Measured properties

Task: give the experimental result for KB21H18 (C2, 160 atoms per cell, diffraction).
Answer: volume of the conventional unit cell 1500 Å³

Task: give the experimental result for CoP3 (skutterudite, Im-3, 32 atoms per cell, 298 K).
Answer: volume of the conventional unit cell 457.8 Å³

Task: give the experimental result for AuCN (P6mm, 3 atoms per cell).
Answer: volume of the conventional unit cell 51.36 Å³

Task: give the experimental result for Dy2Ge2O7 (Fd-3m, 88 atoms per cell, powder, X-ray diffraction).
Answer: volume of the conventional unit cell 978.9 Å³

Task: give the experimental result for ZnTe (zinc blende (ZnTe-I), F-43m, Z = 4, synchrotron powder XRD).
Answer: volume of the conventional unit cell 227.6 Å³

Q: What volume of the conventional unit cell has been measured for C6H2O2NCl3 (P-1, 56 atoms per cell, 293 K, diffraction)?
A: 828.8 Å³.

Task: give the experimental result for LaS (rocksalt, Fm-3m, 8 atoms per cell, powder XRD).
Answer: volume of the conventional unit cell 200.9 Å³

Task: give the experimental result for CoI2 (CdI2 type, P-3m1, 3 atoms per cell).
Answer: volume of the conventional unit cell 90.31 Å³

Task: give the experimental result for K2TeH6SeO10 (C2/c, 80 atoms per cell, 293 K, diffraction).
Answer: volume of the conventional unit cell 990.8 Å³

Task: give the experimental result for ScPO4 (tetragonal, I41/amd, 24 atoms per cell).
Answer: volume of the conventional unit cell 250.8 Å³

Q: What volume of the conventional unit cell has been measured for AlCr3B4 (Pmmm, Z = 1, diffraction)?
A: 70.65 Å³.

Q: What volume of the conventional unit cell has been measured for YbPdAs (hexagonal ZrNiAl-type, P-62m, Z = 3, 300 K, powder neutron diffraction)?
A: 166.2 Å³.

Task: give the experimental result for Mg3Al2Si3O12 (pyrope, Ia-3d, Z = 8, synthetic end member).
Answer: volume of the conventional unit cell 1505 Å³

Task: give the experimental result for Sb (P63/mmc, 2 atoms per cell, diffraction).
Answer: volume of the conventional unit cell 50.23 Å³

Q: What volume of the conventional unit cell has been measured for FeCr2O4 (chromite, spinel, Fd-3m, 56 atoms per cell, natural chromite at 0% Al2O3)?
A: 584.3 Å³.

Q: What volume of the conventional unit cell has been measured for Sn5B2Rh6 (P-62m, Z = 1, diffraction)?
A: 206.9 Å³.